{"formula": "Ga₂TeS", "sg": "P6₃mc, #186", "case": "at p = 4 GPa", "xc": "r²SCAN+D3(BJ)", "lowest ω_opt(Γ) (< 0 if imaginary) [cm^-1]": 28.71}
{"formula": "Y₄ScSe₅", "sg": "I4/m, #87", "xc": "r²SCAN", "reflectivity (450 nm) [%]": 16, "reflectivity (550 nm) [%]": 54, "reflectivity (633 nm) [%]": 72, "reflectivity (650 nm) [%]": 74}
{"formula": "IrSn₂", "sg": "Fm3̄m, #225", "xc": "r²SCAN", "enthalpy of formation [eV per atom]": -0.30}
{"formula": "TaIrSn", "sg": "F-43m", "xc": "AM05", "V/N [Å³/atom]": 19.5}
{"formula": "Co₃Cr₃Te₂O₁₆", "sg": "Cm, #8", "xc": "r²SCAN+U", "bulk modulus under hydrostatic loading [GPa]": 132}
{"formula": "NaTl₄Cl₅", "sg": "C2/m, #12", "xc": "r²SCAN+rVV10", "enthalpy of formation [eV per atom]": -1.36}
{"formula": "Al₂SiSe", "sg": "I4̄2d, #122", "case": "temperature: 300", "xc": "HSE06", "largest eigenvalue of the κl tensor at 300 K (HSE06 + BTE) [W/m·K]": 18.04, "orientation-averaged phonon thermal conductivity at 300 K excluding phonon-isotope scattering (BTE with the HSE06 hybrid functional) [W/m·K]": 18.53, "fraction of the scattering of heat-carrying phonons arising from four-phonon (4ph) processes in an HSE06 Boltzmann transport calculation at 300 K [%]": 7.6, "HSE06 BTE mean free path Λ50 at 50% thermal conductivity accumulation at 300 K [nm]": 119.8, "lattice thermal conductivity along the a axis at 300 K from the Boltzmann transport equation with HSE06 [W/m·K]": 18.04, "lattice thermal conductivity along the b axis at 300 K from the Boltzmann transport equation with HSE06 [W/m·K]": 18.04}
{"formula": "YCo₃B₂", "sg": "P6/mmm, #191", "case": "at p = 5 GPa", "xc": "HSE06", "lowest ω_opt(Γ) (< 0 if imaginary) [cm^-1]": 176.9}
{"formula": "Ba₃Pb₂TeO₉", "sg": "P1̄, #2", "xc": "r²SCAN", "Te 5s electron count per atom (filled states)": 0.7, "barycentre of the filled part of the Te 5s band referenced to the valence band edge Ev [eV]": -9.91, "Te 5p electron count per atom (filled states)": 1.3, "barycentre of the filled part of the Te 5p band referenced to the valence band edge Ev [eV]": -5.73, "O 2p electron count per atom (filled states)": 5.1, "barycentre of the filled part of the O 2p band referenced to the valence band edge Ev [eV]": -2.70}
{"formula": "K₂P₃", "sg": "Fmmm, #69", "xc": "r²SCAN + SOC", "remark": "The undoped crystal's own electrons and holes change the coefficient by 10 μV/K or more up to 10¹⁸ per cm³ at 900 K, and the second set's often at heavier doping and lower temperature too. Those values hang on the gap, and on giving electrons and holes the same relaxation time. r2SCAN usually makes a gap too narrow. HSE06 gives these bands a gap of 1.28 eV", "intrinsic S at 600 K [uV/K]": -73, "intrinsic S at 900 K [uV/K]": -9}
{"formula": "KAs₄O₆I", "sg": "P6/mmm, #191", "xc": "PET-OMat-S (machine-learned potential)", "V/N [Å³/atom]": 19.9, "experimental value": "volume = 18.35 Å³/atom (diffraction)"}
{"formula": "Co₂PtS₄", "sg": "Fd3̄m, #227", "case": "for T = 300 K", "xc": "r²SCAN", "wavenumber below which modes carry 50% of the heat in a polycrystal with 100 nm grains [cm^-1]": 71, "wavenumber below which modes carry 90% of the heat in a polycrystal with 100 nm grains [cm^-1]": 219}
{"formula": "NpRh₂Ge₂", "sg": "I4/mmm, #139", "case": "+4.5% strain applied along the [001] axis", "xc": "BEEF-vdW", "remark": "doubtful: the cells may be in different spin or electronic states, so their differences needn't come from the stated change", "density of states within about 0.2 eV of the Fermi energy [states/eV per atom]": 1.036, "spin polarization around the Fermi energy [%]": 56.20, "maximum spin magnetic moment on a single atom [Bohr magnetons]": 4.053, "strain-induced change in total energy [meV/atom]": -2.846, "σ_uniaxial (tensile > 0) [GPa]": 5.031}
{"formula": "GeAs₂Se₃", "sg": "P4₁2₁2, #92", "xc": "r²SCAN+rVV10", "enthalpy of formation [eV per atom]": -0.13}
{"formula": "Sr₂CuO₂Br₂", "sg": "I4/mmm, #139", "xc": "revPBE", "remark": "it relaxed far from the starting structure", "spin moment at the Cu site [Bohr magnetons]": 0.00}
{"formula": "GeS", "sg": "P4/m", "xc": "r²SCAN+rVV10 shifted to the HSE06 gap", "refractive index in the long-wavelength limit": 2.82, "electronic dielectric constant": 7.98, "refractive index at 589 nm": 3.26, "long-wavelength refractive-index anisotropy": 0.094, "birefringence at a wavelength of 589 nm": 0.302, "photon energy hν at the 1 per micron onset of direct absorption [eV]": 2.20, "experimental value": "GeS (Pnma): refractive index = 3.48 (at 589 nm), electronic permittivity = 14.8 (along c)"}